Simulation summary

[HISS] NbCo2Sn in Fm-3m: volume per atom = 14.6 Å3/atom; vs measured: volume = 14.56 Å³/atom (diffraction)